At the r2SCAN level, Rh5FeMn4 [P4/mmm, No. 123] shows a reflectivity at 450 nm of 51 %, a reflectivity at 550 nm of 55 %, a reflectivity at 633 nm of 57 % and a reflectivity at 650 nm of 57 %.
At the r2SCAN+rVV10 level, PaHCl6 [P-1, No. 2] shows an E_hull of 29 meV/atom, an energy of cohesion of 3.88 eV per atom, a mass density of 3.51 g/cm3 and a heat of formation with spin-orbit effects included of -1.758 eV per atom.
According to PBEsol, Ti3O4F [Cmcm, No. 63] has a ΔEf of -2.91 eV per atom.
At the r2SCAN+rVV10 level, SnSbTe3 [P2_1/m, No. 11] shows an area-normalized exfoliation energy of 21.1 meV Å⁻², a per-atom exfoliation energy of 66 meV/atom, a Fermi-level DOS of the isolated layer of 0.42 per eV per atom, a monolayer work function of 4.98 eV and a monolayer thickness excluding van der Waals radii of 7.41 angstrom.
According to r2SCAN, RhMnHf2 [P4/mmm, No. 123] has a mean atomic volume of 16.4 A^3/atom.
At the r2SCAN level, PtNi4Mn [F-43m, No. 216] shows a volume-normalised absorption cross-section of a small spherical particle in water over 400–700 nm of 13 μm²/μm³ and a volume-normalised absorption cross-section of a small spherical particle in water over 700–1350 nm of 4.4 μm²/μm³.
According to PBEsol, Ag2GaAlO4 [P-6m2] (remark: doubtful) has a κL along the c axis at 300 K of 20.69 W/(m K).
At the r2SCAN level, InRuScY [P4mm, No. 99] shows a bare plasma frequency ωpl of 4.20 eV, a root-mean-square Fermi velocity of 6.06 ×10⁵ m/s, a product of resistivity and mean free path of 17.4 ×10⁻¹⁶ Ω m², a lowest plasma frequency ωp of 3.86 eV, a largest intraband plasma frequency of 4.82 eV and a ρλ product along the best axis of 12.9 ×10⁻¹⁶ Ω m².
According to HSEsol, θ-Fe4Al13 [C2/m] has a magnetic moment per atom of 0.08 Bohr magnetons per atom.
According to r2SCAN+rVV10, P4/nmm SrTiN2(001) on I4/mmm Rb2HgO2(101) has a work of separation per unit area of 0.493 J m⁻², a minimum interfacial distance of 2.55 angstrom and an interface dipole Δ of 1.84 eV.
According to r2SCAN with HSE06 band edges, Te_V in V2Te2O9 [P2_1/c, No. 14] (4e Wyckoff site, (x, y, z) = (-0.0, 0.25, 0.04)) has an emission FWHM at 300 K for hole capture in charge state 0 of 0.55 eV.
At the r2SCAN with HSE06 band edges level, H_i in LiNbO3-type TiZnO3 shows a zero-phonon energy for hole capture at a centre of charge 0 of 3.84 eV, a reorganization energy for hole capture by the q = 0 defect of 0.74 eV, an average phonon energy for hole capture in charge state 0 of 80 meV, a HR factor S, lower limit (h⁺ capture, charge state 0) of 9.2, a classical barrier ΔEb for non-radiative hole capture in the 0 charge state of 3.24 eV and a PL band maximum ħω_max for radiative capture of a VBM hole in charge state 0 of 3.10 eV.
According to r2SCAN with hybrid band edges, a Zr0.6Sn0.4O2/3C-SiC gate stack (remark: a learned potential made the glass; this method failed its lab check) has a conduction-band offset (Zr0.6Sn0.4O2 minus 3C-SiC) of 0.637 eV and a valence-band offset (3C-SiC minus Zr0.6Sn0.4O2) of 1.774 eV.
At the r2SCAN level, Ni17Sc2C3 [R-3m, No. 166] shows a closest Ni–C contact distance of 1.79 angstrom, a nearest-neighbour spacing d(Ni–Ni) of 2.37 angstrom and a closest Sc–C contact distance of 2.40 angstrom.
At the r2SCAN+rVV10 level, Eu4Sb2O [I4/mmm, No. 139] shows a magnetic moment per atom of 4.00 Bohr magnetons per atom.
At the r2SCAN+rVV10 level, TaNiS3 [P21/m] shows an EFG tensor eigenvalue Vzz for Ni of -4.34 ×10²¹ V/m², a ηQ(Ni) of 0.33, an absolute value of the nuclear quadrupole coupling constant of nickel of 17.0 MHz, a highest pure quadrupole resonance frequency of nickel of 8.65 MHz, an EFG tensor eigenvalue Vzz for Ta of 16.9 ×10²¹ V/m² and a ηQ(Ta) of 0.43.
At the r2SCAN+U level, the MnMgBaF7(010) surface [P2_1/c, No. 14] (top layer 2 F, then BaF) shows a half the trace of the surface stress tensor (tensile positive) of 0.5 N/m.
According to r2SCAN + SOC, holes in alpha-RuP4 [P21/c] (remark: The undoped crystal's own electrons and holes change the coefficient by 10 μV/K or more up to 10¹⁹ per cm³ at 900 K, and the second set's often at heavier doping and lower temperature too. Those values hang on the gap, and on giving electrons and holes the same relaxation time. r2SCAN usually makes a gap too narrow. HSE06 gives these bands a gap of 1.49 eV) has a Seebeck coefficient (1e+18 cm⁻³ doping, 600 K) of 699 μV/K, a Seebeck coefficient (1e+19 cm⁻³ doping, 600 K) of 502 μV/K, a Seebeck coefficient (1e+20 cm⁻³ doping, 600 K) of 307 μV/K and a Seebeck coefficient (1e+21 cm⁻³ doping, 600 K) of 128 μV/K.
According to r2SCAN + SOC, ordered Sn0.8Ge0.2Se [I4, No. 79] (remark: The undoped crystal's own electrons and holes change the coefficient by 10 μV/K or more up to 10¹⁹ per cm³ at 600 K and up to 10²⁰ at 900 K, and the second set's often at heavier doping and lower temperature too. Those values hang on the gap, and on giving electrons and holes the same relaxation time. r2SCAN usually makes a gap too narrow. HSE06 gives these bands a gap of 0.34 eV) has an intrinsic thermopower at 300 K of -70 μV/K, an intrinsic thermopower at 600 K of -27 μV/K and an intrinsic thermopower at 900 K of 0 μV/K.
According to r2SCAN, ordered CaPd2Ga0.5Al1.5 [P-4m2, No. 115] has an imaginary part of the interband dielectric function at 0.5 eV of 100, an imaginary part of the interband dielectric function at 0.75 eV of 70, an imaginary part of the interband dielectric function at 1 eV of 42, an imaginary part of the interband dielectric function at 1.25 eV of 20, an imaginary part of the interband dielectric function at 1.5 eV of 16 and an imaginary part of the interband dielectric function at 2 eV of 9.4.
At the r2SCAN+rVV10 shifted to the HSE06 gap level, CsSmS2 [R-3m] shows a RI at 589 nm (polarization ⊥ c) of 2.31 and a n (E ∥ c, λ = 589 nm) of 2.22.
At the HSEsol level, BiSr2F2 [I4/mmm, No. 139] shows a calculated band gap of 0.00 eV.
At the r2SCAN+rVV10 level, Ti2GaN (0001) [P6_3/mmc]/CaNb2O4 (010) [Pbcm] shows a minimum interfacial distance of 3.54 angstrom and an interface dipole Δ of 2.56 eV.
According to r2SCAN, AlCa2F7 [Pnma, No. 62] has a mean atomic volume of 12.8 A^3/atom. When it is measured, the volume is 12.84 Å³/atom (diffraction).
At the HSE06 + SOC level, holes in Bi2Ge2Se5 [P-3m1] shows a Seebeck coefficient (1e+19 cm⁻³ doping, 900 K) of 319 μV/K, a Seebeck coefficient (1e+20 cm⁻³ doping, 900 K) of 296 μV/K and a Seebeck coefficient (1e+21 cm⁻³ doping, 900 K) of 125 μV/K.
According to HSE06 + SOC, CB electrons in scheelite-type CrSrO4 has a largest ratio of power factor to scattering time at 300 K of 11 ×10¹⁰ W/(m K² s), a largest ratio of power factor to scattering time at 600 K of 23 ×10¹⁰ W/(m K² s) and a largest ratio of power factor to scattering time at 900 K of 28 ×10¹⁰ W/(m K² s).
According to r2SCAN+U, Fe4B6O12S [Cm, No. 8] (remark: One compound that might be among its lowest competing phases, Fe7S8 (from the Materials Project, space group P3_121, with 45 atoms in its primitive cell), went uncalculated, so the energy above the hull may be too low) has an E_hull of 0.0 meV/atom.
According to r2SCAN+rVV10 shifted to the HSE06 gap, ordered K1.5Li1.5As [R-3m, No. 166] has a calculated blueshift of the absorption onset from the bandgap of 0.22 eV, a photon energy hν at the 10 per micron onset of direct absorption of 2.52 eV, an α at 589 nm (direct transitions only) of 4.3 per μm and a maximum theoretical PV efficiency for a 0.5-micrometer-thick absorber (direct absorption only) of 22.3 %.
At the r2SCAN level, ZnPd6Ba2Ge [C2/m, No. 12] shows a Ba-5d N(EF) per eV per Ba atom of 0.18, a Pd-4d N(EF) per eV per Pd atom of 0.14, a Zn-3d N(EF) per eV per Zn atom of 0.007, a Ge-4s N(EF) per eV per Ge atom of 0.025 and a Ge-4p N(EF) per eV per Ge atom of 0.62.
At the r2SCAN level, TiNbSn2 [Pm] shows a mass density of 7.83 g/cm3, an energy relative to competing phases of 30 meV/atom, an energy of cohesion of 4.65 eV per atom and a N(EF) of 0.40 per eV per atom.
At the r2SCAN level, AuSrBaGeSi2 [Fmmm, No. 69] shows a reflectivity at 450 nm of 41 %, a reflectivity at 550 nm of 42 %, a reflectivity at 633 nm of 40 % and a reflectivity at 650 nm of 40 %.
According to AMSET (on r2SCAN's bands), InSiTe3 [P-31m, No. 162] has a μe in the photodiode of 90.1 cm2/V·s and a hole mobility in the photodiode of 123.4 cm2/V·s.